Simulation summary

1. tetragonal palladium copper antimonide Pd9CuSb2 in P4/mmm: r²SCAN EFG Vzz (Cu) -0.47 ×10²¹ V/m², Cu-site field-gradient asymmetry parameter 0.00, size of the Cu NMR quadrupolar coupling CQ 2.51 MHz, Cu NQR frequency ν_NQR (highest line) 1.25 MHz, EFG Vzz (Sb) -1.64 ×10²¹ V/m², Sb-site field-gradient asymmetry parameter 0.00
2. CaC2 in Immm: r²SCAN (remark: without LO-TO splitting) highest optical phonon frequency at Γ 1930 cm⁻¹; vs experiment: CaC2 (I4/mmm): highest zone-centre phonon 1860 cm⁻¹ (powder)